Computed values

formula & space group & system & experiment & theory & remark & result \\
\hline
TaNbO5 & P2/m & - & - & r²SCANh & - & theoretical maximum gap around the Fermi energy 3.916 eV; theoretical HOMO-LUMO gap 3.916 eV \\
ordered Ga0.25Al0.75N & P-43m & neutral point defect v_Ga, 32-atom cell & Ga0.25Al0.75N (alloy, wurtzite, P63mc): band gap 5.25 eV (film, 300 K, deep-UV photoluminescence) & HSE06@PBE & - & theoretical maximum gap around the Fermi energy 2.548 eV; theoretical HOMO-LUMO gap 1.173 eV; total spin moment ms of the cell 3 Bohr magnetons; maximum local spin moment 0.223 Bohr magnetons \\
ordered CdSe0.5S0.5 & P-4m2 & neutral point defect v_S, 32-atom cell & - & GGA-PBEsol & - & theoretical maximum gap around the Fermi energy 1.429 eV; theoretical HOMO-LUMO gap 1.429 eV \\
BaO2 & Pnma & neutral O vacancy (site 1 of 2), 24-atom cell & - & r²SCAN+rVV10 & - & theoretical maximum gap around the Fermi energy 3.856 eV; theoretical HOMO-LUMO gap 3.856 eV \\
GaIn2PAs2 & P3m1 & - & - & HSE06 & - & theoretical maximum gap around the Fermi energy 0.294 eV; theoretical HOMO-LUMO gap 0.294 eV \\
MgLa4OS6 & P63mc & - & - & HSE06 & - & theoretical maximum gap around the Fermi energy 3.866 eV; theoretical HOMO-LUMO gap 3.866 eV \\
beta-Fe2BaS4 & - & - & - & SCAN & - & theoretical maximum gap around the Fermi energy 1.170 eV; theoretical HOMO-LUMO gap 1.170 eV \\
ordered Sn0.75Si0.25C & P-43m & neutral point defect Sn_Si, 32-atom cell & - & vdW-DF-C09 & - & theoretical maximum gap around the Fermi energy 1.547 eV; theoretical HOMO-LUMO gap 1.547 eV \\
SnSiO4 & P21 & neutral O vacancy (site 3 of 4), 24-atom cell & - & GGA-PBEsol & - & theoretical maximum gap around the Fermi energy 1.940 eV; theoretical HOMO-LUMO gap 1.940 eV \\
GeSi2O6 & C2 & point defect N_O (site 2 of 3), 16.7% N & - & HSE06@PBE & - & theoretical maximum gap around the Fermi energy 2.784 eV; theoretical HOMO-LUMO gap 2.779 eV; total spin moment ms of the cell 1 Bohr magnetons; maximum local spin moment 0.296 Bohr magnetons \\
ordered Zr0.25Ti0.75O2 & C222 & point defect Br_O (site 2 of 3), 1 in 24 & - & GGA-PBE & - & theoretical maximum gap around the Fermi energy 2.376 eV; theoretical HOMO-LUMO gap 0.000 eV \\
ordered Ga0.75Al0.25N & P-43m & neutral point defect Al_Ga, 32-atom cell & Ga0.75Al0.25N (alloy, amorphous): optical gap 4.1 eV (film, from transmission cutoff near 300 nm, UV-visible transmission) & HSE06 & - & theoretical maximum gap around the Fermi energy 3.731 eV; theoretical HOMO-LUMO gap 3.731 eV \\
In3GaP4 & P-43m & neutral In-on-Ga antisite, 32-atom cell & In0.75Ga0.25P (P63mc): band gap 1.6 eV (nanostructure, 10 K, photoluminescence assigned to band-to-band emission) & PW91 & - & theoretical maximum gap around the Fermi energy 0.877 eV; theoretical HOMO-LUMO gap 0.877 eV \\
ordered Sb2Se1.5Te1.5 & Pm & neutral point defect v_Se (site 5 of 6), 40-atom cell & undoped Sb2Se1.5Te1.5 (alloy): optical gap 0.09 eV (optical properties) & HSE06@PBE & - & theoretical maximum gap around the Fermi energy 0.367 eV; theoretical HOMO-LUMO gap 0.367 eV \\
silica & C2 & point defect N_O (site 3 of 8), 6.25% N & undoped SiO2 (amorphous, fused silica): band gap 9.0 eV (298 K) & HSE06@PBE & - & theoretical maximum gap around the Fermi energy 3.584 eV; theoretical HOMO-LUMO gap 2.892 eV; total spin moment ms of the cell 1 Bohr magnetons; maximum local spin moment 0.284 Bohr magnetons \\
ordered Cd0.5Zn0.5O & P3m1 & neutral point defect v_O (next to 3 Cd and 1 Zn), 36-atom cell & - & r²SCAN & - & theoretical maximum gap around the Fermi energy 1.202 eV; theoretical HOMO-LUMO gap 1.202 eV \\
Co3Li4OF8 & Cm & point defect Fe_Co (site 2 of 3), 1 in 9 & - & HSE03 & doubtful & theoretical maximum gap around the Fermi energy 2.281 eV \\
ordered GaP0.5As0.5 & Pmn21 & - & GaP0.5As0.5 (alloy, F-43m): band gap 2.05 eV & r²SCAN+D3(BJ) & - & theoretical maximum gap around the Fermi energy 1.577 eV; theoretical HOMO-LUMO gap 1.577 eV \\
cobalt carbonate & R-3c & - & - & B3LYP & doubtful & theoretical maximum gap around the Fermi energy 4.280 eV \\
Sn3S5Se & P3m1 & neutral point defect v_S (site 2 of 5), 36-atom cell & - & HSE06@PBE & - & theoretical maximum gap around the Fermi energy 1.266 eV; theoretical HOMO-LUMO gap 1.266 eV \\
Zn3Cd3S4Se2 & P3m1 & - & - & PBE0 & - & theoretical maximum gap around the Fermi energy 2.616 eV; theoretical HOMO-LUMO gap 2.616 eV \\
ordered Cd0.25Zn0.75Se & P-43m & point defect Ga_Cd, 1 in 4 & Cd0.25Zn0.75Se (alloy, F-43m): band gap 2.46 eV (film, 15 K, photoluminescence) & RPBE & - & theoretical maximum gap around the Fermi energy 1.137 eV; theoretical HOMO-LUMO gap 0.000 eV \\
SnMg2SiN4 & I-4 & neutral point defect Si_Sn, 32-atom cell & - & SCAN & - & theoretical maximum gap around the Fermi energy 2.725 eV; theoretical HOMO-LUMO gap 2.725 eV \\
ScBiO2S & P-6m2 & neutral O vacancy (4-fold site), 30-atom cell & - & LDA & - & theoretical maximum gap around the Fermi energy 0.815 eV; theoretical HOMO-LUMO gap 0.815 eV \\
ordered In0.5Al0.5N & P3m1 & - & In0.5Al0.5N (alloy, wurtzite, P63mc): optical gap 2.56 eV (film, sputtered on sapphire, degenerate n-type 10^20-10^21 cm-3, Burstein-Moss shifted) & HSE06 & - & theoretical maximum gap around the Fermi energy 1.686 eV; theoretical HOMO-LUMO gap 1.686 eV \\
WMoSeTe3 & P3m1 & neutral Te vacancy (site 3 of 3), 24-atom cell & - & GGA-PBE & doubtful & theoretical maximum gap around the Fermi energy 0.363 eV \\
ordered AlP0.5As0.5 & R3m & point defect Ge_P, under +1.2% of biaxial strain in the (0001) plane ({111} on the underlying cubic axes), 1 in 7 & - & rSCAN & - & theoretical maximum gap around the Fermi energy 1.290 eV; theoretical HOMO-LUMO gap 0.000 eV \\
CaLaAlO4 (calcium lanthanum aluminum oxide) & I4mm & point defect Ge_Al, 1 in 5 & - & LDA & - & theoretical maximum gap around the Fermi energy 2.905 eV; theoretical HOMO-LUMO gap 0.000 eV \\